First-principles data

Calculations on TiMnPt2 in I4/mmm, no. 139 (double counting: fixed, bands: r2scan, kelvin: 600) with r2SCAN+DMFT at 600 K with a fixed double counting, paramagnetic yield a paramagnet's gap by DMFT of 0.0 eV, a paramagnet's largest lasting local moment along one axis by DMFT of 3.34 μB and a largest instantaneous local moment along one axis by DMFT of 3.54 μB.
With a hydrogen-like model (on r2SCAN's band mass), we obtain for a P_Si center in Si (silicon) (remark: a hydrogen-like estimate) a defect's donor level by HSE06, below the conduction-band bottom of 0.03 eV and a defect's deepest level by HSE06, from the nearer band edge of 0.03 eV.
With r2SCAN+rVV10, we obtain for Ba2Bi3 in Immm, no. 71 a bulk modulus of 37 GPa.
Calculations on GaAl3O6 in I4_1/amd, no. 141 with HSE06 yield a calculated band gap of 4.95 eV. Measurements on GaAl3O6 (alloy, R-3c) find a band gap of 7.88 eV (film, XPS energy-loss onset).
Calculations on ZnTiSiO5 in Cc with r²SCAN yield a nearest neighbours (Si–O) of 1.62 Å, a nearest neighbours (Ti–O) of 1.81 Å and a nearest neighbours (Zn–O) of 1.93 Å.
Calculations on Mn(SO4)F in C2/c, no. 15 with r2SCAN+U yield a calculated least direct gap of 0.24 eV.
With r²SCAN, we obtain for LiPbP3O9 in P-1, no. 2 a vibrational free energy (50 K) of 92 meV/atom, a vibrational free energy (100 K) of 90 meV/atom, a vibrational free energy (200 K) of 80 meV/atom, a vibrational free energy (298 K) of 65 meV/atom, a vibrational free energy (600 K) of -15 meV/atom and a vibrational free energy (1000 K) of -171 meV/atom.
With r²SCAN, we obtain for RuRhPtAl3 in Amm2, no. 38 (+1.5% biaxial strain in the (001) plane) a density of states within about 0.2 eV of the Fermi level of 0.214 states/eV per atom, an energy relative to the unstrained cell of 6.975 meV/atom and a mean in-plane stress, positive in tension of 5.306 GPa.
Calculations on free carriers (electrons) in Y4Zr3O12 in P-1, no. 2 with r2SCAN + SOC yield a highest power factor over relaxation time (300 K) of 7.0 ×10¹⁰ W/(m K² s), a highest power factor over relaxation time (600 K) of 14 ×10¹⁰ W/(m K² s) and a highest power factor over relaxation time (900 K) of 16 ×10¹⁰ W/(m K² s).
Calculations on InAlCl6 in C2 with PET-OMat-S+D3(BJ) (machine-learned potential) yield an energy of formation of -1.61 eV per atom.
With r2SCAN+rVV10, we obtain for Y5CoSb2 in Pnma, no. 62 an energy of formation of -0.79 eV per atom.
With PET-OMat-S (machine-learned potential), we obtain for Na3Ag3Sb2 in R-3m, no. 166 a bulk modulus of 27 GPa.